crystal  space group  case  theory  remark  result  experiment
Re$_{4}$Al$_{3}$  I4/mmm  -  a learned potential, quasi-harmonic to first order, on a structure that the potential relaxed and DFT didn't  -  MLIP-predicted CLTE at T = 300 K, averaged over the three axes 6.0 10⁻⁶/K; mean linear thermal expansion coefficient from 300 to 1000 K predicted by a machine-learning potential 6.6 10⁻⁶/K; MLIP-predicted mode-averaged Gruneisen parameter at T = 300 K 1.63; thermal pressure coefficient αK_T at 300 K (MLIP) 4.25 MPa/K; a-axis CTE at 300 K (MLIP) 6.0 10⁻⁶/K; coefficient of thermal expansion in the b direction at 300 K calculated with a machine learning interatomic potential 6.0 10⁻⁶/K  -
V$_{3}$Fe$_{4}$Al  Pmmm  -  r2SCAN  -  ΔE$_{f}$ -0.10 eV atom⁻¹  -
Cd4BeSe5  I-4  Al on Be's site, in the growth that favours it most  r²SCAN+rVV10 with HSE06 band edges  -  defect formation energy with E$_{F}$ halfway between the VBM and CBM -0.64 eV  -
Sc$_{2}$Mg$_{3}$Fe$_{2}$  Cmmm  -  r2SCAN  -  AFM–PM transition temperature T$_{N}$ 1020 K; magnetic transition temperature from mean-field theory (MFT) 1690 K; Θ$_{CW}$ 1620 K; spin wave (SW) bandwidth W$_{SW}$ 927 meV  -
Ta$_{4}$AuZnC$_{2}$  P$\bar{6}$m2  -  r2SCAN  -  Ta 5d contribution to N(E$_{F}$) in states per eV per Ta atom 0.70; Au 5d contribution to N(E$_{F}$) in states per eV per Au atom 0.19; Zn 3d contribution to N(E$_{F}$) in states per eV per Zn atom 0.022; C 2p contribution to N(E$_{F}$) in states per eV per C atom 0.087  -
Zn$_{4}$GaAl$_{4}$  I4/mmm  -  r2SCAN  -  absorption cross section per unit volume of a small sphere in water from 400 to 700 nm 3.9 μm²/μm³; absorption cross section per unit volume of a small sphere in water from 700 to 1350 nm 1.2 μm²/μm³  -
TaMo$_{4}$  I4/mmm  -  r2SCAN  -  unscreened Drude plasma frequency ħω_p 6.54 eV; lowest unscreened intraband plasma energy over electric-field directions 6.20 eV; energy of the lowest-lying plasmon 10.96 eV; quasi-static Q$_{LSPR}$ (−ε$_{1}$/ε$_{2}$) at 633 nm 0.05; solar absorptance α$_{s}$ (opaque) 35 %; luminous transmittance of a 10 nm thick film 14 %  -
Rb$_{4}$BeP$_{2}$  R$\bar{3}$m  -  PBEsol  -  ΔE$_{f}$ -0.34 eV atom⁻¹  -
CdAl4P4Te  R3m  -1% uniaxial strain along [11-20]  PBEsol  -  lowest ω$_{opt}$(Γ) (< 0 if imaginary) 26.58 cm-1  -
TlPrIn$_{2}$I$_{6}$  R3  -  r²SCAN+rVV10  -  principal EFG component V$_{zz}$ at the Tl site 5.89 ×10²¹ V/m²; EFG asymmetry parameter η at the Tl site 0.00  -
SrZn2F6  P-31m  (10-10) surface, ending in 2 F over Zn, from the bulk band edges  HSE06  -  E$_{vac}$ − E$_{CBM}$ 2.23 eV  -
La$_{2}$YRhPd$_{2}$Sn$_{3}$  Amm2  -  r2SCAN  -  single-crystal elastic constant C44 44.3 GPa; single-crystal elastic constant C55 38.1 GPa; single-crystal elastic constant C66 55.2 GPa  -
Na$_{2}$PO$_{2}$N  Cmc2$_{1}$  -  HSE06  -  theoretical minimum direct band gap 5.39 eV; theoretical band gap including spin-orbit coupling 5.30 eV  -
amorphous Si94Sr6 oxide  -  -  r2SCAN  a learned potential made the glass  ΔE$_{form}$ -2.939 eV atom⁻¹  -
Cu$_{3}$AuS$_{2}$  R$\bar{3}$m  -  r2SCAN  -  magnitude of the S quadrupole coupling constant 8.21 MHz; maximum sulfur nuclear quadrupole resonance (NQR) frequency 4.11 MHz  -
C$_{12}$H$_{8}$N$_{6}$  P2$_{1}$/c  -  r²SCAN+rVV10 shifted to the HSE06 gap  -  absorption threshold for vertical transitions at α = 1 μm⁻¹ 2.85 eV; theoretical blueshift of the absorption onset from the bandgap 0.00 eV; absorption threshold for vertical transitions at α = 10 μm⁻¹ 4.03 eV; α$_{dir}$(589 nm) 0.00 per μm; η$_{max}$ of an ideal 0.5 μm thick solar cell (direct transitions only) 4.9 %  -
Gd$_{2}$NiO$_{4}$  I4/mmm  (110) slab, top layer a half layer of O, then Gd$_{2}$NiO$_{2}$, from the bulk band edges  HSE06  -  E$_{vac}$ − E$_{CBM}$ 2.87 eV  -
Mn$_{6}$Ga$_{29}$  P$\bar{1}$  -  r2SCAN  -  shear modulus μ 51.9 GPa; modulus of elasticity 127 GPa; Poisson's ratio (μ) 0.23; ρ 6.70 g cm⁻³; bulk modulus under hydrostatic loading 77.1 GPa; A$_{U}$ 0.08  -
moskvinite KNa$_{2}$YSi$_{6}$O$_{15}$  -  $\mathrm{Dy_{Na}}$ defect, at the allowed chemical potentials that minimize its formation energy  r²SCAN with HSE06 band edges  further charges may be stable  formation energy at the VBM for charge state +2 -7.54 eV; formation energy at the VBM for charge state +1 -1.84 eV; formation energy at the VBM for charge state 0 3.80 eV  -
diamond-cubic germanium  -  nearest-neighbor $\mathrm{Al_{Ge}}$–$\mathrm{Sn_{Ge}}$ pair  r2SCAN  -  E$_{b}$ (positive if bound) for ($\mathrm{Al_{Ge}}$-$\mathrm{Sn_{Ge}}$)$^{-1}$ formed from $\mathrm{Al_{Ge}}^{-1}$ + $\mathrm{Sn_{Ge}}^{0}$ -0.15 eV  -
K$_{2}$BaMgP$_{2}$  P$\bar{4}$m2  -  PBEsol  -  average volume per atom 31.6 Å3/atom  -
magnesium cyanamide (MgCN$_{2}$)  R$\bar{3}$m  -  PBEsol  -  isotropic average of the lattice thermal conductivity tensor at 300 K 24.13 W/(m K); 300 K lattice thermal conductivity (LTC) transverse to the c axis 22.75 W/(m K); lattice contribution to the c-axis thermal conductivity at 300 K 26.90 W/(m K); average lattice thermal conductivity of the isotopically pure crystal at 300 K 24.88 W/(m K)  -
β-zinc pyrovanadate  -  $\mathrm{Ge_{V}}$ defect  the study of a defect (r²SCAN, along one configuration coordinate)  -  FWHM of the defect emission band at 300 K 0.68 eV; Huang-Rhys factor of the defect 30.2  -
Ti$_{5}$SnSi$_{2}$  I4/mcm  -  MS1  -  density of electronic states g(E) within roughly 0.4 eV on either side of the Fermi level 1.099 states/eV per atom  -
Zr$_{5}$W  C2/m  -  r²SCAN+SOC  -  density of electronic states g(E) within roughly 0.2 eV on either side of the Fermi level 1.252 states/eV per atom  -
DyNiSn  Pnma  -  r2SCAN  -  average volume per atom 20.1 Å3/atom  volume 20.26 Å³/atom (diffraction)
h-BN  P63/mmc  Al on B's site next to N on B's site  r2SCAN  -  double donor level (+2/+1) above E$_{v}$ 0.26 eV; donor level (+1/0) above E$_{v}$ 1.73 eV  -
MgZn$_{4}$S$_{4}$Se  Imm2  -  r2SCAN  -  average volume per atom 20.7 Å3/atom  -
monoclinic Li₃UTe₄  P2/c  -  r²SCAN+rVV10  -  VBM-referenced center of mass of the occupied Te 5p partial DOS -1.78 eV  -
TiPtS2Se2  P-3m1  -  r²SCAN+D3(BJ)  -  average volume per atom 20.3 Å3/atom  -
rhodium germanide–InGaAs$_{2}$ (110) interface  -  -  r²SCAN with HSE06 band edges  this method failed a lab check: a barrier's change between two contacts on one III–V crystal; this method failed a lab check: a barrier's change between two nitrides or other such compounds on Si or Ge  φ$_{Bn}$ -0.0893 eV; φ$_{Bp}$ 0.608 eV  -
aluminum (111) on a Pd$_{16}$S$_{7}$ (110) substrate  -  -  r²SCAN+rVV10  -  work of separation per unit area 3.28 J m⁻²; minimum distance across the interface d$_{min}$ 2.33 Å; interfacial contact potential -0.675 eV  -